| compound | symmetry | experiment | functional | result |
|---|---|---|---|---|
| ZrB12 | Fm-3m | Sommerfeld coefficient = 4.4 mJ/(mol K²) (at low temperatures, from the heat capacity, on a single crystal), density = 3.63 g/cm³ (D2f (UB12 type), X-ray density) | r2SCAN | convex hull distance ΔE_hull 17 meV per atom; cohesive energy per atom 6.38 eV atom⁻¹; electronic density of states at the Fermi level N(EF) 0.10 per eV per atom; unrenormalised electronic heat capacity coefficient 2.9 mJ/(mol K²); ρ 3.63 g/cm^3 |
| Y2MnCo3 | P6_3/mmc | - | r2SCAN | convex hull distance ΔE_hull 74 meV per atom; cohesive energy per atom 4.35 eV atom⁻¹; electronic density of states at the Fermi level N(EF) 0.71 per eV per atom; unrenormalised electronic heat capacity coefficient 10.02 mJ/(mol K²); ρ 6.90 g/cm^3 |
| La5Ga3 | I4/mcm | - | r2SCAN | convex hull distance ΔE_hull 17 meV per atom; cohesive energy per atom 4.06 eV atom⁻¹; electronic density of states at the Fermi level N(EF) 0.91 per eV per atom; unrenormalised electronic heat capacity coefficient 17.12 mJ/(mol K²); ρ 6.27 g/cm^3 |
| Ca2ScIr7P3 | Cm | - | r2SCAN | convex hull distance ΔE_hull 7 meV per atom; cohesive energy per atom 6.12 eV atom⁻¹; electronic density of states at the Fermi level N(EF) 0.53 per eV per atom; unrenormalised electronic heat capacity coefficient 16.1 mJ/(mol K²); ρ 12.42 g/cm^3; DFT+SOC formation energy -0.855 eV atom⁻¹ |
| BaPt3GeSi | Cmcm | - | r2SCAN | convex hull distance ΔE_hull 78 meV per atom; cohesive energy per atom 5.42 eV atom⁻¹; electronic density of states at the Fermi level N(EF) 0.38 per eV per atom; unrenormalised electronic heat capacity coefficient 5.34 mJ/(mol K²); ρ 10.23 g/cm^3; DFT+SOC formation energy -0.773 eV atom⁻¹ |
| CrMn2C | P2_1/m | - | r2SCAN | convex hull distance ΔE_hull 144 meV per atom; cohesive energy per atom 4.30 eV atom⁻¹; electronic density of states at the Fermi level N(EF) 0.30 per eV per atom; unrenormalised electronic heat capacity coefficient 2.84 mJ/(mol K²); ρ 6.87 g/cm^3 |
| Ni3Pt4Zn2 | C2/m | - | r2SCAN | convex hull distance ΔE_hull 46 meV per atom; cohesive energy per atom 4.70 eV atom⁻¹; electronic density of states at the Fermi level N(EF) 0.55 per eV per atom; unrenormalised electronic heat capacity coefficient 11.61 mJ/(mol K²); ρ 15.02 g/cm^3; DFT+SOC formation energy -0.283 eV atom⁻¹ |
| YCoGa4 | Pmma | - | r2SCAN | convex hull distance ΔE_hull 34 meV per atom; cohesive energy per atom 3.83 eV atom⁻¹; electronic density of states at the Fermi level N(EF) 0.26 per eV per atom; unrenormalised electronic heat capacity coefficient 3.66 mJ/(mol K²); ρ 7.13 g/cm^3 |
| La3Rh7P2 | Cmmm | - | r2SCAN | convex hull distance ΔE_hull 0.0 meV per atom; cohesive energy per atom 5.71 eV atom⁻¹; electronic density of states at the Fermi level N(EF) 0.45 per eV per atom; unrenormalised electronic heat capacity coefficient 12.8 mJ/(mol K²); ρ 9.20 g/cm^3 |
| HfNi15Sn4 | P4/mmm | - | r2SCAN | convex hull distance ΔE_hull 6 meV per atom; cohesive energy per atom 4.66 eV atom⁻¹; electronic density of states at the Fermi level N(EF) 0.44 per eV per atom; unrenormalised electronic heat capacity coefficient 21.0 mJ/(mol K²); ρ 10.15 g/cm^3; DFT+SOC formation energy -0.202 eV atom⁻¹ |
| CaPtGa2Al | Imm2 | - | r2SCAN | convex hull distance ΔE_hull 58 meV per atom; cohesive energy per atom 4.18 eV atom⁻¹; electronic density of states at the Fermi level N(EF) 0.36 per eV per atom; unrenormalised electronic heat capacity coefficient 4.20 mJ/(mol K²); ρ 6.95 g/cm^3; DFT+SOC formation energy -0.763 eV atom⁻¹ |
| PrZn2Al2 | I4/mmm | - | r2SCAN | convex hull distance ΔE_hull 0.0 meV per atom; electronic density of states at the Fermi level N(EF) 0.27 per eV per atom; unrenormalised electronic heat capacity coefficient 3.20 mJ/(mol K²); ρ 5.63 g/cm^3 |
| Pd5Bi2 | Cccm | - | r2SCAN | convex hull distance ΔE_hull 27 meV per atom; cohesive energy per atom 3.81 eV atom⁻¹; electronic density of states at the Fermi level N(EF) 0.49 per eV per atom; unrenormalised electronic heat capacity coefficient 8.12 mJ/(mol K²); ρ 12.43 g/cm^3; DFT+SOC formation energy -0.173 eV atom⁻¹ |
| Ga2Sn3 | R-3c | - | r2SCAN | convex hull distance ΔE_hull 215 meV per atom; cohesive energy per atom 2.88 eV atom⁻¹; electronic density of states at the Fermi level N(EF) 0.54 per eV per atom; unrenormalised electronic heat capacity coefficient 6.40 mJ/(mol K²); ρ 6.66 g/cm^3; DFT+SOC formation energy 0.218 eV atom⁻¹ |
| Sr8AsP5 | I-4 | - | r2SCAN+rVV10 | convex hull distance ΔE_hull 57 meV per atom; cohesive energy per atom 3.85 eV atom⁻¹; electronic density of states at the Fermi level N(EF) 0.91 per eV per atom; unrenormalised electronic heat capacity coefficient 30.1 mJ/(mol K²); ρ 3.91 g/cm^3 |
| TaV2 | P63/mmc | - | r2SCAN | convex hull distance ΔE_hull 0.0 meV per atom; cohesive energy per atom 5.90 eV atom⁻¹; electronic density of states at the Fermi level N(EF) 0.75 per eV per atom; unrenormalised electronic heat capacity coefficient 5.31 mJ/(mol K²); ρ 10.5 g/cm^3; DFT+SOC formation energy -0.140 eV atom⁻¹ |
| Y2Ni3Al9 | Cmcm | - | r2SCAN | convex hull distance ΔE_hull 13 meV per atom; cohesive energy per atom 4.48 eV atom⁻¹; electronic density of states at the Fermi level N(EF) 0.48 per eV per atom; unrenormalised electronic heat capacity coefficient 15.8 mJ/(mol K²); ρ 4.51 g/cm^3 |
| CaRu2Al9 | P6/mmm | - | r2SCAN | convex hull distance ΔE_hull 90 meV per atom; cohesive energy per atom 4.35 eV atom⁻¹; electronic density of states at the Fermi level N(EF) 0.23 per eV per atom; unrenormalised electronic heat capacity coefficient 6.4 mJ/(mol K²); ρ 3.94 g/cm^3 |
| Mg4Ag2Au3 | C2/m | - | r2SCAN | convex hull distance ΔE_hull 54 meV per atom; cohesive energy per atom 2.95 eV atom⁻¹; electronic density of states at the Fermi level N(EF) 0.28 per eV per atom; unrenormalised electronic heat capacity coefficient 5.85 mJ/(mol K²); ρ 9.49 g/cm^3; DFT+SOC formation energy -0.418 eV atom⁻¹ |
| Zr5PtSb3 | P6_3/mcm | - | r2SCAN | convex hull distance ΔE_hull 0.0 meV per atom; cohesive energy per atom 5.56 eV atom⁻¹; electronic density of states at the Fermi level N(EF) 0.55 per eV per atom; unrenormalised electronic heat capacity coefficient 11.61 mJ/(mol K²); ρ 8.80 g/cm^3; DFT+SOC formation energy -0.910 eV atom⁻¹ |
| La2Mg3Ru2 | C2/m | - | r2SCAN | convex hull distance ΔE_hull 73 meV per atom; cohesive energy per atom 3.81 eV atom⁻¹; electronic density of states at the Fermi level N(EF) 0.49 per eV per atom; unrenormalised electronic heat capacity coefficient 8.12 mJ/(mol K²); ρ 5.57 g/cm^3 |
| V6AuSb | Pm-3 | - | r2SCAN | convex hull distance ΔE_hull 22 meV per atom; cohesive energy per atom 4.43 eV atom⁻¹; electronic density of states at the Fermi level N(EF) 0.43 per eV per atom; unrenormalised electronic heat capacity coefficient 8.16 mJ/(mol K²); ρ 8.56 g/cm^3; DFT+SOC formation energy -0.194 eV atom⁻¹ |
| Ba3CaAg4 | P4/mmm | - | r2SCAN | convex hull distance ΔE_hull 40 meV per atom; cohesive energy per atom 2.70 eV atom⁻¹; electronic density of states at the Fermi level N(EF) 0.79 per eV per atom; unrenormalised electronic heat capacity coefficient 14.96 mJ/(mol K²); ρ 5.80 g/cm^3 |
| YbRh2Si2 | I4/mmm | Sommerfeld coefficient = 1420 mJ/(mol K²) (normal state, zero field) | r2SCAN | convex hull distance ΔE_hull 0.0 meV per atom; cohesive energy per atom 5.57 eV atom⁻¹; electronic density of states at the Fermi level N(EF) 0.69 per eV per atom; unrenormalised electronic heat capacity coefficient 8.15 mJ/(mol K²); ρ 8.90 g/cm^3; DFT+SOC formation energy -1.130 eV atom⁻¹ |
| Pd5PtAs | P4/mmm | - | r2SCAN | convex hull distance ΔE_hull 17 meV per atom; cohesive energy per atom 4.37 eV atom⁻¹; electronic density of states at the Fermi level N(EF) 0.55 per eV per atom; unrenormalised electronic heat capacity coefficient 9.03 mJ/(mol K²); ρ 12.17 g/cm^3; DFT+SOC formation energy -0.214 eV atom⁻¹ |
| rock salt ScSe | - | - | r2SCAN | convex hull distance ΔE_hull 33 meV per atom; cohesive energy per atom 5.08 eV atom⁻¹; electronic density of states at the Fermi level N(EF) 0.60 per eV per atom; unrenormalised electronic heat capacity coefficient 2.82 mJ/(mol K²); ρ 5.06 g/cm^3 |
| Mg2Rh2Ga | P4/mbm | - | r2SCAN | convex hull distance ΔE_hull 5 meV per atom; cohesive energy per atom 4.05 eV atom⁻¹; electronic density of states at the Fermi level N(EF) 0.24 per eV per atom; unrenormalised electronic heat capacity coefficient 2.80 mJ/(mol K²); ρ 6.58 g/cm^3 |
| tI32-BaGe3 | - | Sommerfeld coefficient = 6.32 mJ/(mol K²) (from the heat capacity, on a polycrystal) | r2SCAN | convex hull distance ΔE_hull 142 meV per atom; cohesive energy per atom 3.75 eV atom⁻¹; electronic density of states at the Fermi level N(EF) 0.39 per eV per atom; unrenormalised electronic heat capacity coefficient 3.72 mJ/(mol K²); ρ 5.99 g/cm^3 |
| Zr4P3S | R-3m | - | r2SCAN | convex hull distance ΔE_hull 83 meV per atom; cohesive energy per atom 6.03 eV atom⁻¹; electronic density of states at the Fermi level N(EF) 0.42 per eV per atom; unrenormalised electronic heat capacity coefficient 8.00 mJ/(mol K²); ρ 5.48 g/cm^3 |
| Sr2Rh2Al3 | C2/m | - | r2SCAN | convex hull distance ΔE_hull 74 meV per atom; cohesive energy per atom 4.27 eV atom⁻¹; electronic density of states at the Fermi level N(EF) 0.41 per eV per atom; unrenormalised electronic heat capacity coefficient 6.79 mJ/(mol K²); ρ 5.02 g/cm^3 |
| Cu2Au2Zn3 | R-3m | - | r2SCAN | convex hull distance ΔE_hull 71 meV per atom; cohesive energy per atom 2.82 eV atom⁻¹; electronic density of states at the Fermi level N(EF) 0.25 per eV per atom; unrenormalised electronic heat capacity coefficient 4.06 mJ/(mol K²); ρ 11.88 g/cm^3; DFT+SOC formation energy -0.110 eV atom⁻¹ |
| IrAg2Zn3 | Cmmm | - | r2SCAN | convex hull distance ΔE_hull 72 meV per atom; cohesive energy per atom 2.99 eV atom⁻¹; electronic density of states at the Fermi level N(EF) 0.23 per eV per atom; unrenormalised electronic heat capacity coefficient 3.24 mJ/(mol K²); ρ 11.25 g/cm^3; DFT+SOC formation energy -0.107 eV atom⁻¹ |